First-principles data

formula & symmetry & system & functional & remark & result & measured \\
\hline
ordered SrMo$_{0.5}$W$_{0.5}$O$_{4}$ & I-4, tetragonal & - & GGA-PBEsol & - & bulk modulus 72 GPa & - \\
Lu(BF$_{4}$)F$_{2}$ & P-42m, tetragonal & - & r²SCAN & - & electronic permittivity 1.98; lowest optical vibration at Γ -46 cm⁻¹; highest vibration at Γ, with the longitudinal shift 1234 cm⁻¹ & - \\
half-Heusler zirconium nickel tin & - & - & r²SCAN & - & density 7.81 g/cm³; cohesive energy 5.29 eV/atom & density 7.81 g/cm³ (MgAgAs type, X-ray density, X-ray powder diffraction) \\
TaNbCN & Pmm2, orthorhombic & neutral vacant C site ($\mathrm{Va_{C}}$), periodic cell with 32 atoms & r²SCAN & - & mean outward shift of the defect site's first shell of neighbours 0.046 Å; largest shift of a host atom 0.054 Å & - \\
rock-salt TaC & Fm-3m & +1.6% biaxial strain in the (001) plane & GGA-PBEsol & - & density of states within about 0.2 eV of the Fermi level 0.322 states/eV per atom; mean Fermi velocity 9.403 10⁵ m/s; Drude plasma energy (mean over directions) 8.159 eV; Drude plasma energy (in the basal plane) 8.127 eV; Drude plasma energy (along c) 8.222 eV; resistivity times mean free path, ρλ (mean over directions) 7.033 10⁻¹⁶ Ω m² & unstrained TaC (Fm-3m): plasma energy 7.9 eV (fit to optical phase data) \\
NaGa$_{4}$ & I4/mmm, tetragonal & - & GGA-PBEsol & - & resistivity at 300 K 13.7 μΩ cm & - \\
chalcopyrite-type zinc tin antimonide & - & S-on-Sb substitution ($\mathrm{S_{Sb}}$), 1/16 substitution & GGA-PBEsol & doubtful & substitution energy -0.40 eV & - \\
KAuZn2 & R-3m & - & LDA & - & density 6.36 g/cm³; states at Fermi level 0.32 per eV per atom & - \\
BiF$_{4}$ & I4/mmm, tetragonal & - & r2SCAN+rVV10 & - & density 6.51 g/cm³; energy above competing phases 110 meV/atom; cohesive energy 3.36 eV/atom; states at Fermi level 0.24 per eV per atom & - \\
PdNi & P-6m2 & - & GGA-PBEsol & - & elastic constant C12 161.9 GPa; elastic constant C13 153.5 GPa; elastic constant C33 324.5 GPa; elastic constant C44 53.94 GPa; largest spin moment on one atom 0.806 μB; Poisson's ratio (Hill average) 0.359 & - \\
mercuric chloride & Pnma, orthorhombic & - & r2SCAN+rVV10 & - & density 5.70 g/cm³; cohesive energy 1.97 eV/atom & density 5.44 g/cm³ (orthorhombic, 298 K), cohesive energy 125.8 kcal/mol (298 K) \\
Ti$_{3}$Fe$_{4}$Ge$_{4}$ & Immm, orthorhombic & double counting: fixed, kelvin: 600 & PBEsol+DMFT at 600 K with a fixed double counting & - & magnetic ions' share of the states at the poorer edge of the gap by DMFT, taken as 0 if there is no gap or a wide band sets it 0.0 % & - \\